Simulation summary

Formula; Symmetry; System; Theory; Remark; Result; experiment
HLiN2O6; C2/c; -; r2SCAN; -; "H–O nearest-neighbor distance 1.21 angstrom; N–O nearest-neighbor distance 1.22 angstrom; Li–O nearest-neighbor distance 2.07 angstrom"; -
MgNiTi2O6; R3; -; r2SCAN+U; -; bulk modulus K 190 GPa; -
ClH2O2Tm; P2_1/m; (001)-oriented surface, top layer Cl, then H, from the bulk band edges; r2SCAN+rVV10; 4f levels left out; VBM depth below vacuum 7.67 eV; -
silver tetrathiotungstate; I-42m; +2% uniaxial strain along [100]; HSE06; -; calculated electronic band gap 1.97 eV; -
a-Al0.42Ba0.35Si0.23O1.44; -; -; r2SCAN with HSE06's shift; a learned potential made the glass; "calculated Tauc gap 5.700 eV; refractive index (633 nm) 1.680"; -
B4TiY; Cmmm; -; r2SCAN; -; bulk modulus K 195 GPa; -
calcite-type ferric borate; -; -; r2SCAN+U; -; "maximum magnetic moment on an individual atom 4.05 μB; saturation magnetization 0.00 T; E(lowest non-FM order) − E(FM) -111 meV per magnetic atom"; ordered moment 4.7 μB (for Fe, at 77 K), saturation magnetisation 0.0115 T (300 K, weak net magnetisation of antiferromagnet)
Zn3P2S8; P-3m1; -; r2SCAN; -; "P–S nearest-neighbor distance 2.04 angstrom; Zn–S nearest-neighbor distance 2.50 angstrom"; -
Zr0.8Ti0.2O1.22N0.52 gate dielectric on GaN; -; -; r2SCAN with hybrid band edges; "a learned potential made the glass; this method failed a lab check: barrier for electrons"; conduction-band offset ΔE_c (barrier for electrons) 0.373 eV; -
Sc2GeAs; Cmcm; -; r2SCAN+rVV10; -; calculated electronic band gap 0.00 eV; -
H2KO2Rb; I4/m; -; r2SCAN shifted to the HSE06 gap; -; "photon energy at which the direct absorption coefficient reaches 1 μm⁻¹ 5.90 eV; calculated absorption edge offset above E_g 0.14 eV; photon energy at which the direct absorption coefficient reaches 10 μm⁻¹ 6.97 eV; linear absorption coefficient (direct transitions, 589 nm) 0.00 per μm; theoretical maximum power conversion efficiency of a 0.5 μm thick solar cell from direct absorption 0.0 %"; -
SrIr2GaSn; Cmme; Bi substituting for Sn, 1 in 6; HSE12; -; density of states within about 0.4 eV of the Fermi energy 0.323 states/eV per atom; -
AgGaSe4Sn; I-4; -; r2SCAN+rVV10 and r2SCAN; -; "maximum e_33 over all directions 0.19 C/m²; highest longitudinal piezoelectric charge constant d 3.9 pC/N; highest piezoelectric d constant for shear deformation 7.0 pC/N; magnitude of d_h 0.0 pC/N; maximum longitudinal piezoelectric voltage coefficient 41.8 mV m/N; highest thickness coupling coefficient k_t² 0.6 %"; -
a-La0.39Si0.36Al0.25O1.68; -; -; r2SCAN; a learned potential made the glass; static dielectric constant 12.783; -
CsAgTe; C2/m; -; HSE06; -; "calculated E_g (direct) 1.65 eV; calculated band gap including spin-orbit coupling 1.53 eV"; -
AgAlTe2; I-42d; -; HSE06+D3; -; E_f -0.39 eV atom⁻¹; -
cesium hexaiodoplatinate; Fm-3m; -; optB88-vdW; -; mean atomic volume 39.4 Å3/atom; volume 38.59 Å³/atom (diffraction)
MgZrPd2Bi2; I-42d; -; r2SCAN; -; calculated band gap including spin-orbit coupling 0.00 eV; -
Cl3CrHg; R-3; -; r2SCAN+U+rVV10; -; "ω_p 0.61 eV; RMS Fermi velocity 1.64 ×10⁵ m/s; ρ·λ 304 ×10⁻¹⁶ Ω m²; lowest free-carrier plasma energy 0.22 eV; maximum Drude plasma frequency 0.73 eV; resistivity–mean free path product along the best axis 235 ×10⁻¹⁶ Ω m²"; -
BaGe2HfO7; C2; at 300 K; r2SCAN; -; "lattice thermal conductivity (k_L) 4.2 W/(m·K); isotope-pure lattice thermal conductivity (LTC) 4.2 W/(m·K); lattice thermal conductivity of a polycrystal with 100 nm grains 3.0 W/(m·K); lattice contribution to the thermal diffusivity 1.9 mm²/s; heat capacity at constant volume (C_v) 2.18 MJ/(m³ K); heat-capacity-weighted anharmonic linewidth (% of frequency) 2.0"; -
CsSbSe2; P21/c; (110) surface, ending in CsSe over SbSe; r2SCAN+rVV10; -; "out-of-plane displacement of outer selenium atoms (positive away from the slab centre) -0.14 angstrom; out-of-plane displacement of outer cesium atoms (positive away from the slab centre) -0.17 angstrom"; -
Ca2Ge0.375Si0.625O4; Pnma; substitutionally disordered alloy; r2SCAN; -; "mean nearest-neighbour Ge–O distance 1.76 angstrom; mean nearest-neighbour Si–O distance 1.64 angstrom"; -
I6Rb2Se; Fm-3m; -; PBEsol; -; bulk modulus K 14 GPa; -
C9H16N3O2P; P2_1; -; r2SCAN+rVV10; -; "V_zz(P) -12.0 ×10²¹ V/m²; P-site field-gradient asymmetry parameter 0.23"; -
Br8Tl2V3; C2/m; -; r2SCAN+U+rVV10; -; "energy above hull (E_hull) 58 meV per atom; mass density 5.01 g/cm3; ΔE_f with SOC -1.051 eV atom⁻¹"; -
Br3O10Pr5Te2; C2/m; -; r2SCAN; -; mean atomic volume 19.4 Å3/atom; -
AsBiN; Cm; -; HSE06; -; calculated electronic band gap 0.61 eV; -
O20Sn7Ti3; Cmmm; -; r2SCAN; -; calculated electronic band gap 2.38 eV; -
Bi2FGdO4; P4/mmm; -; r2SCAN; -; "per-atom electron population of the occupied Bi(6p) states 1.4; bismuth 6p band centre (filled states only, valence band top at zero) -3.42 eV; per-atom electron population of the occupied O(2p) states 4.9; oxygen 2p band centre (filled states only, valence band top at zero) -2.35 eV; per-atom electron population of the occupied F(2p) states 5.7; fluorine 2p band centre (filled states only, valence band top at zero) -1.84 eV"; -
arsenic(III) fluoride; Ama2; -; HLE17; -; median photon energy hν for optical transitions 10.25 eV; -
CaTiF4; R-3m; -; r2SCAN+U; -; "shear modulus μ 49 GPa; elastic modulus 128 GPa"; -
MoS4W; P-6m2; at 600 K; r2SCAN+rVV10; -; "median phonon mean free path for heat conduction 120 nm; median velocity of the phonons responsible for heat conduction 3.2 km/s; median τ_ph (heat carriers) 27 ps"; -